Calculated properties

r²SCAN predicts that lithium scandium tetrafluoride (space group I4/mcm, #140) has a bulk elastic modulus of 103 GPa.
GGA-PBEsol gives Pb₃S₄Sc (space group Pm-3m, #221) a bulk elastic modulus of 66 GPa.
GGA-PBEsol predicts that ordered HgTe₀.₅Se₀.₅ (space group P-4m2, #115) has a bulk elastic modulus of 46 GPa.
GGA-PBEsol predicts that NaAgCl2 (space group P4/mmm) has a bulk elastic modulus of 41 GPa.
r²SCAN predicts that AcLaO₆U (space group P3m1, #156) has a bulk elastic modulus of 153 GPa.
PET-OMAD-S+D3(BJ) (machine-learned potential) gives Al₂As₂BSb (space group I-4m2, #119) a bulk elastic modulus of 77 GPa.
GGA-PBEsol gives C₂HfMoV (space group R3m, #160) a bulk elastic modulus of 240 GPa.
GGA-PBEsol predicts that CrV (space group Pm-3m, #221) has a bulk elastic modulus of 238 GPa.
SevenNet-0 (machine-learned potential) predicts that NiAs-type nickel monotelluride has a bulk elastic modulus of 111 GPa. As measured, it has a bulk modulus of 103 GPa.
GGA-PBEsol predicts that AlBP2 (space group P3m1) (+1.5% uniaxial strain along [1-100]) has a bulk elastic modulus of 105 GPa.
r²SCAN gives Co₂RhTa (space group P4/mmm, #123) a bulk elastic modulus of 274 GPa.
r2SCAN+rVV10 predicts that Ag₂BaKTe₄ (space group I4mm, #107) has a bulk elastic modulus of 33 GPa.
GGA-PBEsol gives AlB2-type TiB2 (space group P6/mmm) a bulk elastic modulus of 266 GPa. Experimentally, it has a bulk modulus of 260 GPa (powder, high-pressure X-ray diffraction).
PET-OMat-S (machine-learned potential) gives NiCuAl (space group I4mm) a bulk elastic modulus of 149 GPa.
r²SCAN gives NiGa (space group P213) a bulk elastic modulus of 165 GPa.
GGA-PBEsol gives wurtzite zinc(II) sulfide (space group P6₃mc, #186) (uniaxial strain ∥ [0001]: +2.4%) a bulk elastic modulus of 74 GPa. Experiment gives unstrained ZnS (P63mc) a bulk modulus of 76.4 GPa (single crystal).
r2SCAN+rVV10 gives Rb5Nb4VO15 (space group P1) a bulk elastic modulus of 61 GPa.
GGA-PBE gives BaPt2 (space group P6/mmm) a bulk elastic modulus of 77 GPa.
PET-OMAD-S (machine-learned potential) predicts that antifluorite dimagnesium stannide (space group Fm-3m, #225) (under 1 GPa) has a bulk elastic modulus of 46 GPa. In experiments on Mg2Sn (Fm-3m) at ambient pressure, the bulk modulus is 41 GPa.
GGA-PBEsol gives antifluorite dilithium selenide (space group Fm-3m, #225) (uniaxial strain ∥ [001]: +0.8%) a bulk elastic modulus of 35 GPa.
GGA-PBEsol gives NTiW (space group P3m1, #156) a bulk elastic modulus of 274 GPa.
PET-OMAD-S (machine-learned potential) predicts that gamma-titanium monoaluminide (under 4 GPa) has a bulk elastic modulus of 125 GPa. Experiment gives TiAl (γ, P4/mmm) at ambient pressure a bulk modulus of 110 GPa (298 K).
r2SCAN+rVV10 predicts that HgTe₃Tl₄ (space group Iba2, #45) has a bulk elastic modulus of 25 GPa.
r2SCAN+rVV10 predicts that K4OBr2 (space group I4/mmm) has a bulk elastic modulus of 20 GPa.